Formula; Space group; Case; Functional; Result; experiment
hexagonal La2O3; -; strontium–hafnium complex (Sr_La–Hf_La); HSE06 hybrid DFT; "net magnetic moment of the defect with charge +1 1 Bohr magnetons; net magnetic moment of the defect with charge 0 0 Bohr magnetons; net magnetic moment of the defect with charge -1 1 Bohr magnetons; net magnetic moment of the defect with charge -2 0 Bohr magnetons"; -
MgZn2Zr6; No. 12; -; r2SCAN meta-GGA; "imaginary part of the dielectric constant due to interband transitions at 0.5 eV 91; imaginary part of the dielectric constant due to interband transitions at 0.75 eV 65; imaginary part of the dielectric constant due to interband transitions at 1 eV 43; imaginary part of the dielectric constant due to interband transitions at 1.25 eV 35; imaginary part of the dielectric constant due to interband transitions at 1.5 eV 28; imaginary part of the dielectric constant due to interband transitions at 2 eV 23"; -
Ag; Im-3m; at 5 GPa; r2SCAN meta-GGA; volume 17 Å3/atom; Ag (Fm-3m) at ambient pressure: volume = 16.87 Å³/atom (diffraction)
Ag2Au4HgInMg4; No. 10; -; PET-OMat-S (machine-learned potential); volume 19 Å3/atom; -
KVO2(SO4)·3H2O; No. 4; -; r2SCAN meta-GGA; "modulus of the vanadium nuclear quadrupole coupling e²Qq/h 9.44 MHz; highest-frequency V NQR line 1.83 MHz; main component Vzz of the EFG tensor at S -3.17 ×10²¹ V/m²; electric field gradient asymmetry η at the sulfur nucleus 0.29; modulus of the sulfur nuclear quadrupole coupling e²Qq/h 5.32 MHz; highest-frequency S NQR line 2.70 MHz"; -
Cu3P7Sn; No. 11; temperature: 600, bands: hse06, carriers: electrons, doping: 19; r2SCAN's bands fitted to HSE06's (with spin-orbit coupling); Eg of the adopted band structure in HSE06 with spin-orbit interaction 1.14 eV; -
Au4MgSc3; No. 166; -; r2SCAN meta-GGA; "small-sphere absorption in water over the 400–700 nm range 29 μm²/μm³; small-sphere absorption in water over the 700–1350 nm range 5.2 μm²/μm³"; -
Se3Sn2; No. 62; (001) face, 7.1 Å thick; r2SCAN meta-GGA; surface energy per unit area 0.1 J m⁻²; -
O5Sb5Sm9; No. 85; -; r2SCAN meta-GGA; "energy width ΔE of the hyperbolic window 0.30 eV; mean imaginary dielectric constant ε₂ due to interband transitions at wavelengths of 800 to 2500 nm 2.7"; -
NiO6RhSr2; No. 225; -; r2SCAN+U; "d ln M/d ln V 0.09; bulk modulus B 150 GPa"; -
AuSbTe; No. 15; -; HSE06 + SOC; "relaxation-time-normalized electrical conductivity of the undoped crystal at 300 K 0.0035 ×10¹⁸ per Ω m s; relaxation-time-normalized electrical conductivity of the undoped crystal at 600 K 0.44 ×10¹⁸ per Ω m s; relaxation-time-normalized electrical conductivity of the undoped crystal at 900 K 2.7 ×10¹⁸ per Ω m s"; -
P63/mmc Cd(0001)/P63/mcm Nb5N6(0001) stack; -; -; r2SCAN+rVV10; "separation work 1.61 J m⁻²; shortest nearest-neighbour distance across the interface 2.91 Å; ΔΦ (Cd relative to Nb5N6) 0.33 eV"; -
Y2Ni2O7; Fd-3m; -; a learned potential, on slabs that it relaxed and DFT didn't; "weighted surface energy ⟨γ⟩ from the Wulff construction (slabs optimised with an ML potential, not with DFT) 1.59 J m⁻²; fractional contribution of the dominant facet family to the Wulff surface area, using MLFF-relaxed rather than DFT-relaxed slabs 38 %; equilibrium crystal shape (ECS) flatness (slabs relaxed by ML potential, not DFT) 1; elongation of the equilibrium crystal shape from slabs relaxed with a machine-learned potential rather than DFT 1; sphericity of the equilibrium crystal shape from slabs relaxed with a machine-learning potential rather than DFT 0.95"; -
Eu2HI2F; P-4m2; -; r2SCAN+rVV10; magnetic moment on the europium atom 6.74 Bohr magnetons; -
ZrP2; Pnma; electrons; HSE06 + SOC; "maximum power factor divided by relaxation time at 600 K 0.85 ×10¹⁰ W/(m K² s); maximum power factor divided by relaxation time at 900 K 4.3 ×10¹⁰ W/(m K² s)"; -
C10H18O4Pb; No. 2; hole transport; HSE06 + SOC; "Seebeck coefficient (1e+18 cm⁻³ doping, 600 K) 695 uV/K; Seebeck coefficient (1e+19 cm⁻³ doping, 600 K) 497 uV/K; Seebeck coefficient (1e+20 cm⁻³ doping, 600 K) 298 uV/K; Seebeck coefficient (1e+21 cm⁻³ doping, 600 K) 96 uV/K"; -